Simulation summary

With r2SCAN + spin-orbit coupling, we obtain for valence-band holes in B2 iron monosilicide (remark: The undoped crystal's own electrons and holes change the coefficient by 10 μV/K or more up to 10²¹ per cm³ at 300 K, up to 10²¹ at 600 K and up to 10²¹ at 900 K, and the second set's often at heavier doping and lower temperature too. Those values hang on the overlap, and on giving electrons and holes the same relaxation time) an absolute Seebeck coefficient S(T = 900 K) at doping level N = 1e+18 cm⁻³ of 22 μV/K, an absolute Seebeck coefficient S(T = 900 K) at doping level N = 1e+19 cm⁻³ of 22 μV/K, an absolute Seebeck coefficient S(T = 900 K) at doping level N = 1e+20 cm⁻³ of 24 μV/K and an absolute Seebeck coefficient S(T = 900 K) at doping level N = 1e+21 cm⁻³ of 33 μV/K. With r2SCAN, we obtain for Y2MgPdO6 in #14 an ε_∞ of 5.22, a vibrational part of the static dielectric constant of 10.7, an index of refraction (n) of 2.29, a birefringence magnitude of 0.048, a normal-incidence reflectance below the band gap of 0.153 and an electronic polarisability of 15.9 Å³ per formula unit. With r2SCAN+U, we obtain for SrCuRuO6 in C2 an energy above the hull (EAH) of 113 meV/atom and a mass density of 4.80 g/cm3. With vdW-DF2, we obtain for C5H4O3 in #14 (pressurized to 8 GPa) a hole effective mass (harmonic mean over directions) of 3.178 mₑ. With r2SCAN, we obtain for Sc4NiRh2Au in R-3m a wavelength of the dip in R(λ) of 480 nm and a reflectance R(λ_dip) of 27 %. With PET-OMAD-S+D3(BJ) (machine-learned potential), we obtain for BBr3 in P63/m (at 1 GPa) a lowest zone-centre optic mode frequency (negative when imaginary) of 46.30 1/cm. Calculations on ScIn2N3 in P-3m1 with r2SCAN yield a mass density of 7.18 g/cm3, a ΔE vs. competing phases of 129 meV/atom and an E_coh per atom of 4.53 eV per atom. With r2SCAN+rVV10, we obtain for Lu(HSeO3)(SeO3)·2H2O in #19 an average volume per atom of 10.9 Å3/atom. When it is measured, the volume is 11.24 Å³/atom (293 K, diffraction). With r2SCAN+U, we obtain for Ba3CrZr2O9 in C2/m a ΔH_f of -3.31 eV per atom. With HSE06, we obtain for SrGe2P2 in R-3m a computed monolayer bandgap E_g of 1.23 eV. With LDA, we obtain for ordered Al0.1In0.3Ga0.6P in #1 (remark: doubtful: it includes the strain energy of another functional's geometry) a ΔH_f of -0.35 eV per atom. With r2SCAN, we obtain for Ti5Sn3B in #193 a density of states at the Fermi level of 0.73 per eV per atom. Calculations on AgCu2NbSe4 in #111 with r2SCAN+rVV10 yield an average Bader volume of Ag of 23.0 Å^3, an average Bader volume of Cu of 14.7 Å^3, an average Bader volume of Nb of 14.2 Å^3 and an average Bader volume of Se of 31.5 Å^3. With r2SCAN+U, we obtain for iron(II) oxide in #14 a mass density of 5.09 g/cm3. As measured, FeO (cubic, Fm-3m) has a density of 5700 kg/m³ (298 K). Calculations on the (100) facet of PtAu in #129 (11.2 Å thick film) with PBEsol yield an average nearest-neighbor distance of 2.708 Å, a vertical distance between the film's topmost and bottommost nuclei of 9.849 Å and a smallest interatomic separation of 2.612 Å. Calculations on Sr2CrSbO6 in #12 with r2SCAN+U yield an electron effective mass for density of states calculations of 0.72 mₑ, a N_C (300 K) of 1.5e+19 cm^-3, an energy difference from the first conduction band to the next with the same spin of 0.31 eV, a m_h* of 3.4 mₑ, a density-of-states mass m_d* for holes of 4.4 mₑ and an effective density of states for holes at T = 300 K of 2.3e+20 cm^-3.